DFT results

As measured, GaAl2N3 (alloy, P63mc) has a band gap of 4.87 eV (film, optical transmittance and reflectance). PBEsol+D3 predicts that a neutral N vacancy (site 4 of 6) in GaAl2N3 [P3m1] (48-atom cell) (remark: doubtful) has a calculated largest energy gap near the Fermi level of 2.360 eV.

Experiment gives undoped SiC (4H, P63mc) a band gap of 3.26 eV (300 K). HSE03 gives the C_Si^{0} defect (site 2 of 2) in 4H-SiC (-0.75% biaxial strain in the (0001) plane, 32-atom supercell) a calculated largest energy gap near the Fermi level of 2.145 eV and a calculated ε(lowest unoccupied) − ε(highest occupied) of 2.145 eV.

HSE06@PBE gives the S_Br defect in cubic CsK3Br4 [Im-3m] (1 in every 16 substituted) a calculated largest energy gap near the Fermi level of 2.568 eV, a calculated ε(lowest unoccupied) − ε(highest occupied) of 1.772 eV, a net spin magnetic moment per cell of 1 Bohr magnetons and a maximum site-projected spin moment of 0.430 Bohr magnetons.

Measurements on undoped TlI (Cmcm) find a band gap of 2.87 eV (single crystal, 2 K, polarised reflectance). PBEsol gives the I_i^{0} defect in CsCl-type TlI [Pm-3m] (32 atoms/cell) (remark: doubtful) a calculated largest energy gap near the Fermi level of 0.473 eV and a calculated ε(lowest unoccupied) − ε(highest occupied) of 0.000 eV.

PBEsol predicts that the V_Cd^{0} defect (site 1 of 2) in trigonal MgCdZnO3 [P3m1] (36 atoms/cell) (remark: doubtful: the moment doesn't fit the electron count, so bands are partly filled on this k-mesh) has a calculated largest energy gap near the Fermi level of 0.316 eV and a calculated ε(lowest unoccupied) − ε(highest occupied) of 0.000 eV.

HSE06@PBE gives the V_Ta^{0} defect (site 2 of 2) in monoclinic LaYTa2O8 [C2] (24 atoms/cell) a calculated largest energy gap near the Fermi level of 3.565 eV, a calculated ε(lowest unoccupied) − ε(highest occupied) of 1.867 eV, a net spin magnetic moment per cell of 1 Bohr magnetons and a maximum site-projected spin moment of 0.266 Bohr magnetons.

r²SCAN+rVV10+SOC gives the Al_Si defect (site 1 of 2) in trigonal HfSiC2 [P3m1] (1 in every 8 substituted) a calculated largest energy gap near the Fermi level of 1.010 eV and a calculated ε(lowest unoccupied) − ε(highest occupied) of 0.000 eV.

HSEsol gives trigonal Zn4Se3Te [P3m1] a calculated largest energy gap near the Fermi level of 1.403 eV and a calculated ε(lowest unoccupied) − ε(highest occupied) of 1.403 eV.

HSE06@PBE gives trigonal GeBi2Sb2Te7 [P3m1] a calculated largest energy gap near the Fermi level of 0.457 eV and a calculated ε(lowest unoccupied) − ε(highest occupied) of 0.457 eV.

Experiment gives InGaS3 (P61) a band gap of 2.73 eV (imaging spectroscopic ellipsometry). HSE06@PBE predicts that rhombohedral InGaS3 [R32] (remark: doubtful) has a calculated largest energy gap near the Fermi level of 1.452 eV and a calculated ε(lowest unoccupied) − ε(highest occupied) of 1.452 eV.

HSE06@PBE gives MgCdZn4O6 [Pmm2] a calculated largest energy gap near the Fermi level of 2.334 eV and a calculated ε(lowest unoccupied) − ε(highest occupied) of 2.334 eV.

HSE06@PBE predicts that the V_S^{0} defect (next to 5 Bi and 1 Sb) in a sheet of Bi3SbS3Te3 (20 atoms/cell) has a calculated largest energy gap near the Fermi level of 0.841 eV and a calculated ε(lowest unoccupied) − ε(highest occupied) of 0.551 eV.

B3LYP+D3(BJ) gives ScCdInO4 [R3m] a calculated largest energy gap near the Fermi level of 3.031 eV and a calculated ε(lowest unoccupied) − ε(highest occupied) of 3.031 eV.

PBE+D3 gives orthorhombic RbGa3 [F222] a calculated largest energy gap near the Fermi level of 0.359 eV.

LDA (VWN) predicts that trigonal W4S7Se [P3m1] has a calculated largest energy gap near the Fermi level of 0.680 eV and a calculated ε(lowest unoccupied) − ε(highest occupied) of 0.680 eV.

PBEsol predicts that the V_Si^{0} defect in monoclinic YLuSi2O7 [C2] (33 atoms/cell) has a calculated largest energy gap near the Fermi level of 3.888 eV and a calculated ε(lowest unoccupied) − ε(highest occupied) of 0.201 eV.